Simulation summary

compound, symmetry, system, method, remark, result, observed
BaCuBiTe3, No. 11, -, PBEsol, -, shear modulus (VRH average) 18.48 GPa; isotropic Young's modulus in the Voigt–Reuss–Hill (VRH) scheme 46.72 GPa; Hill-averaged Poisson ratio 0.264; longitudinal acoustic velocity (polycrystalline average) 2.921 km s⁻¹; polycrystalline transverse sound velocity 1.653 km s⁻¹, -
La3YSn12, No. 123, -, r2SCAN, -, bulk elastic modulus 60 GPa, -
CdHg6Te7, No. 160, -, PBEsol, -, C44 12.21 GPa; Hill-averaged Poisson ratio 0.349; longitudinal acoustic velocity (polycrystalline average) 2.826 km s⁻¹; polycrystalline transverse sound velocity 1.362 km s⁻¹; Debye temperature (elastic) 140.1 K, -
NaHgSb, P63mc, -, r²SCAN+rVV10, -, solar absorptance at zero transmittance 52 %; daylight transmittance of a 10 nm film 18 %; hyperbolic window width 0.00 eV; average interband contribution to Im(ε) in the 800–2500 nm range 9.5, -
Se3S, No. 1, -, rVV10, -, frequency of the highest optical mode at Γ in the computed cell 378.9 1/cm; mixing energy relative to S and Se in the C2221 structure 15.45 meV/atom, -
Hf2In, No. 139, -, r2SCAN, -, electron count per formula unit in the interstitial region 0.12, -
U2PN2, No. 139, -, r2SCAN, doubtful, C11 271.6 GPa; C12 62.50 GPa; C13 60.26 GPa; C33 223.5 GPa; C44 -90.13 GPa, -
Sr4NiO6, No. 167, "(11-20) face, terminated by 2 Sr over 2 O, from the bulk band edges", HSE06, -, surface electron affinity 1.53 eV, -
Mg5AgAl, No. 15, -, r2SCAN, -, unscreened Drude plasma energy 5.02 eV; lowest bare plasma energy over all polarisations 4.81 eV; lowest plasmon energy ħω_pl 10.96 eV; negative of the ratio of the real to the imaginary part of the permittivity at 633 nm 1.7; solar absorptance at zero transmittance 17 %; daylight transmittance of a 10 nm film 18 %, -
TaNbBeB, No. 38, -, r2SCAN, -, Nb NQCC (absolute value) 27.6 MHz; maximum niobium nuclear quadrupole resonance (NQR) frequency 4.60 MHz; electric field gradient Vzz at Be 0.10 ×10²¹ V/m²; beryllium electric field gradient (EFG) asymmetry parameter 0.28; Be NQCC (absolute value) 0.130 MHz; maximum beryllium nuclear quadrupole resonance (NQR) frequency 0.066 MHz, -
La8YIn2, No. 71, -, r2SCAN, -, shear elastic modulus 10.7 GPa; E-modulus 29.0 GPa; Poisson ratio (ν) 0.35; density 6.13 g/cm³; K 31.3 GPa; universal elastic anisotropy index 2.6, -
WTa2Al, No. 131, -, r2SCAN, -, "density 14.32 g/cm³; mean NN distance 2.616 Å; lattice parameter a 5.093 Å; lattice parameter c 5.123 Å; ⟨dNN⟩ (Ta site, 14-fold coordination) 2.967 Å", -
In5As3O3, Pmm2, -, SevenNet-l3i5 (machine-learned potential), -, bulk elastic modulus 34 GPa, -
Li4SrP2, No. 166, "sodium at the strontium position, in the growth that favours it most", r²SCAN with HSE06 band edges, -, formation energy with the Fermi level at midgap 0.18 eV, -
Ba3BiO6, No. 14, -, r2SCAN, -, saturation magnetization 0.063 T; spin polarization at the Fermi level -100 %, -
ordered LaTe0.5S0.5, No. 166, -, HSE06, -, calculated band gap Eg 0.00 eV, -
Pt4CuZnAl2, No. 166, -, r2SCAN, -, ΔEf -0.76 eV per atom, -
ordered Ga0.75Al0.25, No. 44, -, r2SCAN, -, ΔEf 0.14 eV per atom, -
CsYMo2O8, P2/c, electrons, r²SCAN with spin–orbit coupling, -, maximum power factor divided by relaxation time at room temperature 7.2 ×10¹⁰ W/(m K² s); maximum power factor divided by relaxation time at 600 K 11 ×10¹⁰ W/(m K² s); maximum power factor divided by relaxation time at 900 K 13 ×10¹⁰ W/(m K² s), -
IrCoAl2, No. 123, +2% biaxial strain in the (001) plane, PBEsol, -, calculated band gap Eg 0.00 eV, -
ordered Ba0.5Sr0.5Bi2O6, No. 12, -0.8% biaxial strain in the (001) plane, mBJ, -, CBM effective mass 0.64 m_e, -
SrIn2S4, No. 63, -, HSE06, -, calculated band gap Eg 1.75 eV, -
Cu2ZnSiS4, Pmn21, -, r²SCANh, -, ΔEf -0.73 eV per atom, -
Ca6Mg2In, No. 164, -, r2SCAN, -, electric field gradient Vzz at Mg -0.02 ×10²¹ V/m²; electric field gradient Vzz at In 3.23 ×10²¹ V/m²; indium electric field gradient (EFG) asymmetry parameter 0.00; In NQCC (absolute value) 60.4 MHz; maximum indium nuclear quadrupole resonance (NQR) frequency 10.1 MHz, -
Pt3Ge2, Cmcm, -, r2SCAN, -, volume 16.2 Å³/atom, Pt3Ge2 (Pnma): volume = 15.83 Å³/atom (diffraction)
stillwellite-type BaBPO5, -, -, r2SCAN, -, mean onsite force constant of the barium atoms 101 N/m; mean onsite force constant of the boron atoms 479 N/m; mean onsite force constant of the phosphorus atoms 1035 N/m; mean onsite force constant of the oxygen atoms 370 N/m, -
Ba2BiFeS5, Pnma, -, r²SCAN0, -, calculated band gap Eg 3.32 eV, "band gap = 1.28 eV (orthorhombic Pnma, powder, UV-vis-NIR absorption)"
SrPb2P2, No. 166, -, r²SCAN+rVV10, -, ΔE_hull 0.0 meV/atom; crystal binding energy relative to isolated atoms 3.68 eV per atom; density 6.61 g/cm³; heat of formation with spin-orbit effects included -0.588 eV per atom, -
Ru2VSi, No. 225, -, PBE+D3, -, ΔEf -0.61 eV per atom, -
BaSn2F6, No. 15, -, r2SCAN, -, Pugh ratio (K/G) 2.23; longitudinal sound velocity 2.96 km s⁻¹; transverse elastic wave velocity vt 1.57 km s⁻¹; mean sound velocity vm 1.75 km s⁻¹; TD 202 K; theoretical minimum κL 0.51 W/(m K), -
ErAs(100) on MgB4(101), -, -, r²SCAN+rVV10, -, shortest film–substrate distance 2.10 Å; interface dipole Δ 1.06 eV, -
GaPoBr, No. 14, nickel at the gallium position, r²SCAN+rVV10 with HSE06 band edges, further charges may be stable, emission bandwidth at room temperature for electron capture by a center of charge 0 0.35 eV, -